Calculated properties

At the HSE06 level, MnH₃C₇O₃ (P1̄, no. 2) shows a theoretical direct band gap of 3.87 eV and a theoretical Eg (with SOC) of 3.86 eV.

According to r²SCAN+rVV10, Ca4As2Te (Fd-3m) has a ΔEf of -1.4 eV/atom.

According to r²SCAN, HfNiIrGa (F-43m) has a C_abs/V of a small sphere in water (400–700 nm) of 11 μm²/μm³ and a C_abs/V of a small sphere in water (700–1350 nm) of 7.4 μm²/μm³.

According to r²SCAN, ZnInON (Pmc21) (at 300 K) has an upper cut-off frequency enclosing 50% of the integrated spectral thermal conductivity κ(ω) for 100 nm grains of 82 1/cm and an upper cut-off frequency enclosing 90% of the integrated spectral thermal conductivity κ(ω) for 100 nm grains of 162 1/cm.

At the r²SCAN+U level, Cu₂CoO₃ (Pmmn, no. 59) (at 600 K) shows a κph ∥ a of 8.2 W m⁻¹ K⁻¹, a κL along b of 7.4 W m⁻¹ K⁻¹ and a c-axis lattice thermal conductivity of 3.9 W m⁻¹ K⁻¹.

According to r²SCAN+rVV10 shifted to the HSE06 gap, K₃GdBr₆ (C2, no. 5) has an E_onset (direct absorption, α = 1/μm) of 5.66 eV, a theoretical optical absorption onset relative to Eg of 0.11 eV, an E_onset (direct absorption, α = 10/μm) of 6.88 eV, a direct absorption coefficient at 589 nm of 0.00 per μm and a photovoltaic efficiency limit of a 0.5 μm film from direct optical transitions of 0.0 %.

At the r²SCAN+U level, SrCrAsO₆ (P312, no. 149) (at 600 K) shows a frequency ω at which the normalized cumulative κL reaches 50% of 65 1/cm and a frequency ω at which the normalized cumulative κL reaches 90% of 208 1/cm.

According to PET-OMat-S (machine-learned potential), NpCuTe₂ (P2₁/c, no. 14) (remark: doubtful: it relaxed to a cell whose proportions differ from the given one's by over 8%) has a G_Hill of 20.60 GPa, an isotropic Young's modulus in the Voigt–Reuss–Hill (VRH) scheme of 52.92 GPa, a Voigt-Reuss-Hill Poisson ratio ν_VRH of 0.285, a longitudinal wave speed cL in a polycrystal of 2.799 km/s, a polycrystalline transverse sound velocity of 1.536 km/s and a ΘD (elastic) of 171.1 K.

According to r²SCAN, Ba₂NdRuO₆ (C2/m, no. 12) has a total magnetic moment without the 4f contribution of 0.00 μB per formula unit.

According to r²SCAN+rVV10, Rb₄CeSc₃Te₈ (R3̄m, no. 166) has a net magnetic moment μ of 0.1 μB/atom.

At the r²SCAN+rVV10 level, W17Mo3S38 (Imm2) shows a ρ of 7.09 g/cc, a decomposition energy ΔEd (compound minus competing phases) of 64 meV per atom and a cohesion energy of 5.64 eV/atom.

According to r²SCAN, LaGaO₃ (P4/mbm, no. 127) has a mean atomic volume of 12 Å^3/atom. In experiments on LaGaO3 (Pnma), the volume is 11.74 Å³/atom (diffraction).

According to HSE06, Sm₆TcO₁₂ (R3̄, no. 148) (remark: 4f moments left out) has a maximum absolute site-projected moment within Tc spheres of 0.58 Bohr magnetons.

At the r²SCAN level, Sc₃Pt₂Si₃ (Cmcm, no. 63) shows an electronic density of states at the Fermi level N(EF) of 0.30 per eV per atom.

According to DD-RSH-CAM, substitutional antimony on the tellurium site in In₆TeO₁₂ (R3̄, no. 148) has a (+/0) thermodynamic transition level above the valence band edge of 1.17 eV, a (+/0) thermodynamic transition level below the conduction band edge of 2.77 eV, a (0/−) thermodynamic transition level above the valence band edge of 1.68 eV and a (0/−) thermodynamic transition level below the conduction band edge of 2.26 eV.

According to r²SCAN+rVV10, C₂₂H₁₇As (P2₁, no. 4) has a number of electrons in occupied 2p states per C atom of 3.1, a centre of gravity of the occupied C 2p states with respect to the top of the valence band of -5.42 eV, a number of electrons in occupied 1s states per H atom of 0.7, a centre of gravity of the occupied H 1s states with respect to the top of the valence band of -6.17 eV, a number of electrons in occupied 4s states per As atom of 1.5 and a centre of gravity of the occupied As 4s states with respect to the top of the valence band of -9.40 eV.

According to HSE06, the (210) surface of Ga4As3P (P-43m) (ending in half a plane of As over 2 Ga, from the bulk band edges) has a surface IP of 5.4 eV.

According to r²SCAN, Gd₅Pt₃ (P6₃/mcm, no. 193) (remark: has imaginary modes) has a largest imaginary phonon frequency of -47 1/cm and a maximum phonon frequency of 156 1/cm.

At the r²SCAN level, substitutional silicon on the indium site complexed with substitutional carbon on the oxygen site in bixbyite In₂O₃ (remark: C_O–Si_In(+5) has rearranged away from the named sites; C_O–Si_In(+5) may not be converged; the host may rearrange around C_O(+4)) shows a pairing energy (positive means attraction) for (C_O–Si_In)⁵⁺ formed from C_O⁴⁺ + Si_In⁺ of 0.50 eV.

According to r²SCAN, La2MgZn4Ga3 (P-4m2) has a worst-axis ρ0λ of 28.1 ×10⁻¹⁶ Ω m².

According to r²SCAN, the A15 Nb₃Au(110) surface (top layer Au, then Nb and, on the other side, top layer Nb, then Nb and Nb) has a surface energy averaged over both terminations of 2.52 J/m² and a mean direction-averaged surface stress (tensile positive) of 2.1 N/m.

According to r²SCAN, Sc₄RuPt₃ (P4/mmm, no. 123) has an elastic modulus c11 of 215 GPa, an elastic modulus c12 of 105 GPa, an elastic modulus c13 of 146 GPa, an elastic modulus c33 of 154 GPa, an elastic modulus c44 of 60.7 GPa and an elastic modulus c66 of 62.7 GPa.

At the r²SCAN+rVV10 with HSE06 band edges level, the cubic Cu₃NbS₄(110)/orthorhombic LaFeO₃(100) interface shows a valence-band offset (film minus the substrate) of 1.35 eV and a conduction-band offset (film minus the substrate) of 0.27 eV.

At the HSE06 level, the (100) surface of Zn4B6O12Te (I-43m) (ending in half a plane of B over 2 Zn, from the bulk band edges) shows a surface IP of 8.4 eV.